Q: What does HSE06 give for Mn$_{3}$(P$_{2}$O$_{7}$)$_{2}$ [P1]?
A: The calculated E$_{g}$ is 1.5 eV.

Q: What does HSE06 give for C$_{13}$H$_{11}$NO$_{3}$S [P-1]?
A: The calculated E$_{g}$ is 2.8 eV.

Task: estimate the HSE06 result for SnMg$_{3}$O$_{4}$ [R-3m].
Answer: calculated E$_{g}$ 0.9 eV

Q: What does HSE06 give for calcium ferrite-type NaTi$_{2}$O$_{4}$?
A: The calculated E$_{g}$ is 0.0 eV.

Q: What does GW (G0W0@HSE06) give for half-Heusler TiPtGe?
A: The calculated E$_{g}$ is 1.4 eV.

Q: What does HSE06 give for CuCo$_{2}$O$_{4}$ [R3m]?
A: The calculated E$_{g}$ is 2.0 eV.
Experiment gives CuCo2O4 (spinel, Fd-3m) an optical gap of 1.38 eV (powder, direct transition, 32 nm crystallites, diffuse reflectance).

Task: estimate the vdW-DF2 result for Cs$_{8}$AgAuBr$_{6}$ [Immm].
Answer: calculated E$_{g}$ 2.3 eV

Q: What does HSE06 give for Cd$_{2}$PaVO$_{6}$ [R3]?
A: The calculated E$_{g}$ is 2.1 eV.

Q: What does B3LYP give for zabuyelite (Li$_{2}$CO$_{3}$)?
A: The calculated E$_{g}$ is 7.5 eV.
Measurements on Li2CO3 (C2/c) find an optical gap of 7.5 eV (roughly, between 7.1 and 7.6 eV by the onset's assumed shape, at 295 K, by reflection electron energy loss spectroscopy).

Task: estimate the LAK result for Ga$_{4}$Se$_{3}$S$_{2}$ [C2/m].
Answer: calculated E$_{g}$ 0.0 eV

Task: estimate the HSE06+D3(BJ) result for ZrHf$_{2}$SSe$_{5}$ [P3m1].
Answer: calculated E$_{g}$ 0.8 eV

Q: What does HSE06 give for C6H4BO2Br [C2/c]?
A: The calculated E$_{g}$ is 4.5 eV.